| Crystal | Symmetry | System | measured | Method | Atomic volume (PBE+MBD) [Å3/atom] | Lattice energy from PBE with many-body dispersion [kJ mol⁻¹] |
|---|---|---|---|---|---|---|
| BF3 | P41212 | scheme: MBD, parts: molecules | BF3 (P-1): volume 14.54 Å³/atom (diffraction) | PBE+MBD | 14.86 | 24.6 |